Simulation summary

MACE-MPA-0 (machine-learned potential) predicts that orthorhombic KNbO3 (+1.2% (001) biaxial strain) has an average volume per atom of 14 Å^3/atom. In experiments on unstrained KNbO3 (Amm2), the volume is 12.94 Å³/atom (diffraction).
PET-OMat-S+D3(BJ) (machine-learned potential) predicts that SbNS2Cl6 (Immm) (pressure: 1 GPa) has an average volume per atom of 24 Å^3/atom. Measurements on SbNS2Cl6 (Immm) at ambient pressure find a volume of 26.22 Å³/atom (diffraction).
DFT (r2SCAN) gives Ti2CoZn2 (I4/mmm) an average volume per atom of 14 Å^3/atom.
DFT-LDA predicts that AgNCO (P21/m) (-1% biaxial strain in the (001) plane) has an average volume per atom of 13 Å^3/atom. When unstrained AgNCO (P21/m) is measured, the volume is 14.89 Å³/atom (diffraction).
DFT (r2SCAN) gives VCoP (P21/m) an average volume per atom of 11 Å^3/atom.
r2SCAN+U predicts that SrYPuO6 (P-31c) has an average volume per atom of 16 Å^3/atom.
DFT (r2SCAN) gives BaDy2CuO5 (Pnma) an average volume per atom of 14 Å^3/atom. As measured, it has a volume of 13.81 Å³/atom (diffraction).
r2SCAN+rVV10 gives PbSnCl6 (R-3) an average volume per atom of 27 Å^3/atom.
DFT (r2SCAN) gives Zr10Ga6N (P-31m) an average volume per atom of 19 Å^3/atom.
hybrid DFT (HSE06) gives Na2ZnGeO4 (Pmn2_1) an average volume per atom of 13 Å^3/atom. Measurements on Na2ZnGeO4 (Pc) find a volume of 13.26 Å³/atom (diffraction).
hybrid DFT (HSE06) predicts that Sr2AlSbO6 (I4/m) has an average volume per atom of 12 Å^3/atom.
HSE06+D3 gives Ir4Se3SF4 (R3m) an average volume per atom of 17 Å^3/atom.
hybrid DFT (HSE06) gives Al2STe2 (I4_1md) an average volume per atom of 34 Å^3/atom.
DFT (r2SCAN) gives Au3Ga (I4/mcm) an average volume per atom of 17 Å^3/atom.
rVV10 predicts that TaSnSSe3 (P3m1) has an average volume per atom of 24 Å^3/atom.
PET-OMat-S+D3(BJ) (machine-learned potential) gives Sn2PtS4Se2 (C2/m) (+1% (100) biaxial strain) an average volume per atom of 22 Å^3/atom.
DFT (r2SCAN) gives NiIr2 (I4/mmm) an average volume per atom of 13 Å^3/atom.
r2SCANh gives high-pressure δ-V2O5 an average volume per atom of 10 Å^3/atom. In the lab, V2O5 (Pmmn) shows a volume of 12.65 Å³/atom (diffraction).
r2SCANh gives Li24Zr15N28 (P3) an average volume per atom of 11 Å^3/atom.
HSEsol gives In2Se (P-3m1) an average volume per atom of 27 Å^3/atom.
r2SCAN+rVV10 gives MnGa31Sb24As8 (Cm) an average volume per atom of 27 Å^3/atom.
r2SCAN+U gives ZnCoIrO6 (P-31c) an average volume per atom of 10 Å^3/atom.
optB88-vdW gives Ta2WMo (P4/mmm) an average volume per atom of 17 Å^3/atom.
DFT (r2SCAN) predicts that CoPdAg2In (P3m1) (+2.4% (0001) biaxial strain) has an average volume per atom of 19 Å^3/atom.